First-principles data

Crystal, Space group, System, Theory, Remark, Result, experiment
"cubic GaN(111)B on a SiC(111)A [F-43m] substrate, fit 4", -, -, r²SCAN+rVV10, -, interface separation energy 7.49 J/m2; smallest cross-interface atomic separation 1.82 Å; interface dipole potential step ΔV -1.25 eV, -
manganese(II) titanate-II, -, -, r2SCAN, -, volume per atom 10.7 A^3/atom, MnTiO3 (R-3): volume 10.89 Å³/atom (diffraction)
MnAu6Ag2, C2/m, "(100) surface, 8.6 Å film", r²SCAN+rVV10, -, electron work function 4.71 eV, -
YMgCuIn, F-43m, -, r2SCAN, -, wavelength at the reflectance minimum 580 nm; R at the reflectance dip 42 %, -
MnFeTi₂O₆, "P1, no. 1", -, r²SCAN+U, -, Ti–O nearest-neighbor distance 1.86 Å; Fe–O nearest-neighbor distance 2.02 Å; Mn–O nearest-neighbor distance 2.09 Å, -
SrSnSe2F, P4/nmm, -, r2SCAN, -, volume-normalised absorption cross-section of a small spherical particle in water over 400–700 nm 14 μm²/μm³; volume-normalised absorption cross-section of a small spherical particle in water over 700–1350 nm 16 μm²/μm³, -
orthorhombic MoO₃(100)/hexagonal GaN(11-20) interface, -, -, r²SCAN+rVV10 with HSE06 band edges, -, valence band offset (MoO₃ relative to GaN) -1.85 eV; conduction band offset (MoO₃ relative to GaN) -1.84 eV, -
Zr₂TiZn₂, "Cmmm, no. 65", -, r2SCAN, -, mean Bader atomic volume of zirconium 19.1 Å³; mean Bader atomic volume of titanium 16.9 Å³; mean Bader atomic volume of zinc 19.4 Å³, -
InAsSe3, Cmc21, -, r²SCAN and r²SCAN+rVV10, -, static relative permittivity 34.2, -
SrGeV₂O₈, "C2/c, no. 15", electrons in the conduction band, HSE06 + spin-orbit coupling, -, Seebeck coefficient S at T = 300 K and doping concentration 1e+18 cm⁻³ -730 μV/K; Seebeck coefficient S at T = 300 K and doping concentration 1e+19 cm⁻³ -532 μV/K; Seebeck coefficient S at T = 300 K and doping concentration 1e+20 cm⁻³ -334 μV/K; Seebeck coefficient S at T = 300 K and doping concentration 1e+21 cm⁻³ -145 μV/K, -
La4Ag3Zn, P4/mmm, at 8 GPa, PET-OMAD-S (machine-learned potential), doubtful: it relaxed to a cell whose proportions differ from the given one's by over 8%, minimum optical phonon frequency ω_min at the Γ point (imaginary modes negative) 43.44 cm⁻¹, -
Al₃BC₃, "P6₃cm, no. 185", calculated at 300 K, r2SCAN, -, grain-interior phonon thermal conductivity parallel to a at 100 nm grain size 20 W/(m·K); b-axis lattice thermal conductivity of a single 100 nm grain 20 W/(m·K); lattice thermal conductivity κL of an individual 100 nm crystallite along the c axis 7.3 W/(m·K), -
InSbSSe₂, "P3m1, no. 156", -, rVV10, -, formation energy per atom -0.42 eV per atom, -
Ba₃Ti₂NbO₉, "P-3m1, no. 164", -, r²SCAN+U, -, bulk modulus B0 172 GPa, -
BiCu₂O₄, "I4₁/a, no. 88", -, r2SCAN, "With all its spins parallel, the crystal lies 47 meV per spin above this order in r2SCAN, which is far more than in the model. So its spins don't follow the model, and none of these values can be relied on", antiferromagnetic-to-paramagnetic transition temperature 36 K; T_MFA 62 K; Curie–Weiss θ -62 K; bandwidth of spin-wave excitations 57 meV; maximum spin wave speed c_max 21 km s⁻¹; magnon velocity (minimum) 7.1 km s⁻¹, -
Zn2VPO7, C2/m, random alloy, r2SCAN, -, formation energy per atom -2.21 eV per atom, -